At the r2SCAN level, Zr₅SiSb₂ in I4/mcm, #140 shows a perceptual lightness L* of 73, a colour parameter a* of 4, a b* of 2 and a CIELAB chroma C* of 5.
At the HSE06 level, Au₂HgGeS₂Te₂ in Fmm2, #42 shows a minimum optical phonon frequency ω_min at the Γ point (imaginary modes negative) of -26.33 cm^-1.
According to r²SCAN+rVV10, La₈Sb₄AsTe₃ in R3̄m, #166 has an ε″ (interband, 0.5 eV) of 2.3, an ε″ (interband, 0.75 eV) of 0.79, an ε″ (interband, 1 eV) of 0.41, an ε″ (interband, 1.25 eV) of 0.32, an ε″ (interband, 1.5 eV) of 2.3 and an ε″ (interband, 2 eV) of 6.0.
According to HSE06, O vacancy in Sr2CoTaO6 in Fm-3m (remark: further charges may be stable) has a (+/2+) thermodynamic transition level above the valence band edge of 1.60 eV, a (+/2+) thermodynamic transition level below the conduction band edge of 2.38 eV, a (0/+) thermodynamic transition level above the valence band edge of 3.50 eV and a (0/+) thermodynamic transition level below the conduction band edge of 0.48 eV.
According to r²SCAN with HSE06 band edges, Cd vacancy in Cd5OS4 in I-4m2 (site 4e at 0 0 0.22) (remark: further charges may be stable) has a (3+/4+) thermodynamic transition level above the valence band edge of 0.68 eV, a (3+/4+) thermodynamic transition level below the conduction band edge of 1.06 eV, a (2+/3+) thermodynamic transition level above the valence band edge of 0.86 eV and a (2+/3+) thermodynamic transition level below the conduction band edge of 0.88 eV.
At the HSE06 with r²SCAN's spin-orbit shift level, the 2D heterostructure Sb₂Te₂Se/In2Se3-tet shows a computed E_g(In₂Se₃-tet) of 1.504 eV and a computed E_g(Sb₂Te₂Se) of 0.762 eV.
At the LDA level, orthorhombic copper(II) telluride shows a volume per atom of 21 Å³/atom. In the lab, it shows a volume of 21.37 Å³/atom (diffraction).
At the PET-OMat-S (machine-learned potential) level, Mg₆AlGe in P4/mmm, #123 shows a Hill shear modulus of 19.90 GPa, a Young's modulus E in the Hill approximation of 51.45 GPa, an elastic constant C11 of 66.38 GPa, an elastic constant C12 of 31.55 GPa, an elastic constant C13 of 27.89 GPa and an elastic constant C33 of 65.13 GPa.
According to r2SCAN, CdIn₂GeN₄ in I4̄2m, #121 has a one-dimensional r.m.s. amplitude of vibration of cadmium atoms at 298 K of 0.083 Å, a one-dimensional r.m.s. amplitude of vibration of indium atoms at 298 K of 0.071 Å, a one-dimensional r.m.s. amplitude of vibration of germanium atoms at 298 K of 0.062 Å and a one-dimensional r.m.s. amplitude of vibration of nitrogen atoms at 298 K of 0.075 Å.
According to r²SCAN+rVV10, KH2S4 in P1 has a formation energy per atom of -0.4 eV per atom.
At the r2SCAN level, Ni₁₄PdPt in Amm2, #38 shows a Drude plasma energy ħΩ_p of 5.53 eV, an rms band velocity at the Fermi level of 3.89 ×10⁵ m/s, a ρλ of 8.11 ×10⁻¹⁶ Ω m², a smallest principal plasma frequency of 4.83 eV, a ħω_p (max) of 5.93 eV and a ρλ product along the best axis of 6.96 ×10⁻¹⁶ Ω m².
At the r²SCAN + spin-orbit coupling level, Ag₂W₂O₇ (silver pyrotungstate) in P1̄, #2 shows a Seebeck coefficient S of the undoped material in its most conductive direction at 900 K of -886 μV/K, a thermoelectric power of the undoped crystal along its second-best conducting axis at 900 K of 282 μV/K and a Seebeck coefficient α without doping (third most conductive axis, T = 900 K) of -136 μV/K.
At the HSE06 level, SrMg₄Ge₃ in P4/mmm, #123 shows an elastic constant C33 of 109.7 GPa, an elastic constant C44 of 42.19 GPa, an isotropic Poisson ratio (VRH) of 0.188, a longitudinal wave speed c_L in a polycrystal of 5.401 km s⁻¹, a polycrystalline transverse sound velocity of 3.349 km s⁻¹ and a Debye temperature derived from elastic moduli of 388.1 K.
At the r2SCAN level, Hf₃Mn₂Ni in P4/mmm, #123 shows an ε″ (interband, 3 eV) of 22 and an ε″ (interband, 5 eV) of 12.
According to r²SCAN+rVV10, the cubic magnesium sulfide (100)/tetragonal barium molybdate (001) interface has a work per unit area to separate the interface into two free surfaces of 0.60 J/m², a shortest distance across the interface of 2.07 Å and an interface dipole (ID) of 0.88 eV.
At the r²SCAN shifted to the HSE06 gap level, Cs₂NaCo(CN)₆ (dicesium sodium hexacyanocobaltate) in P2₁/c, #14 shows a direct absorption edge (α = 1 μm⁻¹) of 6.95 eV, a computed excess of the optical onset over the energy gap of 0.08 eV, a direct absorption edge (α = 10 μm⁻¹) of 7.69 eV, an α_direct at λ = 589 nm of 0.00 per μm and an ideal solar conversion efficiency of a 0.5 micron thick PV cell without phonon-assisted absorption of 0.0 %.